BeTe2Zn in Pmn21, #31, tellurium self-interstitial, in the growth that favours it most / r²SCAN+rVV10 with HSE06 band edges / formation energy for EF in the middle of the band gap 2.77 eV
NTi2 in R-3m, #166, at 8 GPa / hybrid DFT (HSE06) / mean atomic volume 11.8 Å³/atom; vs experimental value: NTi2 (I41/amd) at ambient pressure: volume 12.58 Å³/atom (diffraction)
Br4Cs2F2W in C2/m, #12 / r²SCAN+U+rVV10 / main component Vzz of the EFG tensor at Cs 5.13 ×10²¹ V/m² / EFG asymmetry parameter η at the Cs site 0.80 / absolute value of the nuclear quadrupole coupling constant of cesium 0.425 MHz / position of the highest-frequency peak in the cesium NQR spectrum 0.085 MHz / main component Vzz of the EFG tensor at W 37.3 ×10²¹ V/m² / EFG asymmetry parameter η at the W site 0.10
FO4Rb3Te in P-43m, #215 / DFT (r2SCAN) / Rb 4p PDOS per atom integrated over occupied states 6.0 / band center ε_4p − E_VBM of occupied Rb states -7.98 eV / Te 5s PDOS per atom integrated over occupied states 0.7 / band center ε_5s − E_VBM of occupied Te states -7.50 eV / Te 5p PDOS per atom integrated over occupied states 1.4 / band center ε_5p − E_VBM of occupied Te states -3.52 eV